{"formula": "GaNb2Zn5", "sg": "I4/mmm, tetragonal", "xc": "r2SCAN", "phonon-limited resistivity at 300 K [μΩ cm]": 9.5}
{"formula": "C2HfTa", "sg": "P-3m1, trigonal", "xc": "PBEsol", "phonon-limited resistivity at 300 K [μΩ cm]": 33.3}
{"formula": "Os2TaTi", "sg": "Fm-3m, cubic", "xc": "PBEsol", "phonon-limited resistivity at 300 K [μΩ cm]": 42.6}
{"formula": "rock-salt scandium arsenide", "sg": "Fm-3m, cubic", "xc": "r2SCAN", "phonon-limited resistivity at 300 K [μΩ cm]": 17.4, "lab value": "resistivity 219 μΩ cm (powder, 300 K, four-lead)"}
{"formula": "Nb2MoCN2", "sg": "P-6m2", "xc": "r2SCAN", "phonon-limited resistivity at 300 K [μΩ cm]": 38.6}
{"formula": "ordered W0.25Mo0.75C", "sg": "P-6m2, hexagonal", "xc": "PBEsol", "phonon-limited resistivity at 300 K [μΩ cm]": 8.7}
{"formula": "fcc niobium dihydride", "case": "+1.2% uniaxial strain along [001]", "xc": "r2SCAN", "phonon-limited resistivity at 300 K [μΩ cm]": 13.6}
{"formula": "osbornite (titanium nitride)", "case": "-0.5% biaxial strain in the (110) plane", "xc": "PBEsol", "phonon-limited resistivity at 300 K [μΩ cm]": 13.8, "lab value": "unstrained TiN (Fm-3m): resistivity 22 μΩ cm (298 K)"}
{"formula": "Li2NiGa", "sg": "F-43m", "xc": "PBEsol", "phonon-limited resistivity at 300 K [μΩ cm]": 7.9}
{"formula": "C2TaZr", "sg": "P-6m2, hexagonal", "case": "on the lattice of ZrWC2", "xc": "r2SCAN", "phonon-limited resistivity at 300 K [μΩ cm]": 61.2}
{"formula": "AlSi2Th", "sg": "P-3m1, trigonal", "xc": "PBEsol", "phonon-limited resistivity at 300 K [μΩ cm]": 23.1}
{"formula": "C15 LaNi2", "sg": "Fd-3m, cubic", "xc": "PBEsol", "phonon-limited resistivity at 300 K [μΩ cm]": 31.2}
{"formula": "HfTaN2", "sg": "P-6m2", "xc": "PBEsol", "phonon-limited resistivity at 300 K [μΩ cm]": 21.5}
{"formula": "AuIn2", "sg": "Fm-3m", "xc": "r2SCAN", "phonon-limited resistivity at 300 K [μΩ cm]": 7.9, "lab value": "resistivity 8 μΩ cm (295 K, quoted from Jan et al.)"}
{"formula": "Mo2AsSb", "sg": "P-6m2", "xc": "PBEsol", "phonon-limited resistivity at 300 K [μΩ cm]": 21.3}
{"formula": "cubic lanthanum dihydride", "case": "-0.5% biaxial strain in the (001) plane", "xc": "r2SCAN", "phonon-limited resistivity at 300 K [μΩ cm]": 21.3, "lab value": "unstrained LaH2 (Fm-3m): resistivity 30 μΩ cm (295 K)"}
{"formula": "Re2Ti", "sg": "I4/mmm, tetragonal", "xc": "r2SCAN", "phonon-limited resistivity at 300 K [μΩ cm]": 10.6}
{"formula": "GeSiV", "sg": "P4/nmm, tetragonal", "xc": "PBEsol", "phonon-limited resistivity at 300 K [μΩ cm]": 12.7}
{"formula": "BiCdNi3S2", "sg": "R-3m, rhombohedral", "xc": "PBEsol", "phonon-limited resistivity at 300 K [μΩ cm]": 25.0}
{"formula": "C2TaTi", "sg": "P4/mmm, tetragonal", "xc": "PBEsol", "phonon-limited resistivity at 300 K [μΩ cm]": 13.6}
{"formula": "K", "sg": "Im-3m", "xc": "r2SCAN", "phonon-limited resistivity at 300 K [μΩ cm]": 3.4, "lab value": "resistivity 7 μΩ cm (bcc)"}
{"formula": "L12 scandium trialuminide", "xc": "PBEsol", "phonon-limited resistivity at 300 K [μΩ cm]": 6.4}
{"formula": "CN2Ta2V", "sg": "P3m1, trigonal", "case": "on the lattice of Ta2NbCN2", "xc": "PBEsol", "phonon-limited resistivity at 300 K [μΩ cm]": 31.0}
{"formula": "hexagonal close-packed yttrium", "case": "+1.5% biaxial strain in the (0001) plane, other dimensions held", "xc": "PBEsol", "phonon-limited resistivity at 300 K [μΩ cm]": 46.7, "lab value": "unstrained Y (hcp, P63/mmc): resistivity 59 μΩ cm (298 K)"}
{"formula": "IrMoTi2", "sg": "Fm-3m, cubic", "xc": "r2SCAN", "phonon-limited resistivity at 300 K [μΩ cm]": 19.0}
{"formula": "N3Ta2V", "sg": "P-6, hexagonal", "xc": "PBEsol", "phonon-limited resistivity at 300 K [μΩ cm]": 17.9}
{"formula": "Ag2AuSb", "sg": "P-3m1, trigonal", "xc": "PBEsol", "phonon-limited resistivity at 300 K [μΩ cm]": 13.5}
{"formula": "PtCuAl", "sg": "P3m1", "xc": "r2SCAN", "phonon-limited resistivity at 300 K [μΩ cm]": 9.0}
{"formula": "PdTe2", "sg": "P-3m1", "case": "+2.4% biaxial strain in the (0001) plane", "xc": "PBEsol", "phonon-limited resistivity at 300 K [μΩ cm]": 20.0, "lab value": "unstrained PdTe2 (P-3m1): resistivity 23 μΩ cm (single crystal, 295 K, electrical transport)"}
{"formula": "LiLu", "sg": "Pm-3m, cubic", "case": "on the lattice of LuAu", "xc": "r2SCAN", "phonon-limited resistivity at 300 K [μΩ cm]": 23.5}
{"formula": "SiTcY", "sg": "P4/nmm, tetragonal", "xc": "PBEsol", "phonon-limited resistivity at 300 K [μΩ cm]": 54.3}
{"formula": "GaGeHf2Te2", "sg": "P-4m2, tetragonal", "xc": "r2SCAN", "phonon-limited resistivity at 300 K [μΩ cm]": 21.1}